Calculated properties

r²SCAN+rVV10 predicts that 1L-HfS2 supported on thallium(10-10) has a unrelaxed work of separation of 0.485 J/m², a spacing of 2.796 Å, a work function of the contact of 3.677 eV and a change of vacuum level on adding the sheet of 1.382 eV.
Measurements on Gd3Ga5O12 (Ia-3d) find a density of 7.05 g/cm³ (garnet, from specific gravity). DFT-r2SCAN gives Gd3Ga5O12 (GGG) (Ia-3d, cubic) a density of 7.10 g/cm³, an energy above competing phases of -44 meV/atom and a cohesive energy of 5.79 eV/atom.
As measured, CF4 (C2/c) has a = 8.435, b = 4.32, c = 8.48 Å (diffraction, on the paper's own axes). HSE06+D3 gives alpha-perfluoromethane (at 2 GPa) a lattice constant a of 8.120 Å, a lattice constant b of 4.051 Å, a lattice constant c of 7.874 Å, a density of 2.577 g/cm³, a mean distance to the nearest neighbour of 1.324 Å and a shortest distance from C to its first shell of neighbours of 1.323 Å.
DFT-r2SCAN predicts that Ta5Nb2W (Pbam, orthorhombic) has an electrons per atom (filled shells, Ta 5d) of 3.9, a band centre from the Fermi level (filled shells, Ta 5d) of -1.91 eV, an electrons per atom (filled shells, Nb 4d) of 4.4, a band centre from the Fermi level (filled shells, Nb 4d) of -1.84 eV, an electrons per atom (filled shells, W 5d) of 5.0 and a band centre from the Fermi level (filled shells, W 5d) of -2.01 eV.